Task: estimate the DFT (PBEsol) result for Au5SnAs2 in Immm.
Answer: compression modulus 115 GPa

Task: estimate the DFT (PBEsol) result for Ag$_{3}$Cu$_{2}$ in C2/m.
Answer: compression modulus 134 GPa

Q: What does HSEsol give for RaO in Fm-3m?
A: The compression modulus is 75 GPa.

In experiments on MgCu2 (Fd-3m), the bulk modulus is 89.4 GPa (Voigt average from measured stiffnesses).
Q: What does r2SCAN meta-GGA give for MgCu2 in Fd-3m?
A: The compression modulus is 104 GPa.

Q: What does r2SCAN meta-GGA give for HfNb$_{2}$ in Fd-3m?
A: The compression modulus is 151 GPa.

Q: What does r2SCAN meta-GGA give for MgHfCoRh in P4mm?
A: The compression modulus is 124 GPa.

Task: estimate the r2SCAN meta-GGA result for Ge$_{3}$Nb$_{3}$O$_{14}$ in P-1.
Answer: compression modulus 154 GPa

Q: What does DFT (PBEsol) give for Rh2ZnAl in P4/mmm?
A: The compression modulus is 208 GPa.

Q: What does DFT (PBEsol) give for CsBiSTe in R3m?
A: The compression modulus is 33 GPa.

In the lab, Cs3Bi2Br9 (P-3m1) shows a bulk modulus of 12 GPa (powder, synchrotron XRD in diamond anvil cell).
Task: estimate the r²SCAN+rVV10 result for Cs3Bi2Br9 in P-3m1.
Answer: compression modulus 16 GPa

Task: estimate the MACE-MPA-0 (machine-learned potential) result for ordered Nb$_{0.125}$Ta$_{0.875}$ in P4/mmm.
Answer: compression modulus 196 GPa

Q: What does SevenNet-0 (machine-learned potential) give for Y$_{5}$Pb$_{2}$O$_{12}$ in C2/m?
A: The compression modulus is 122 GPa.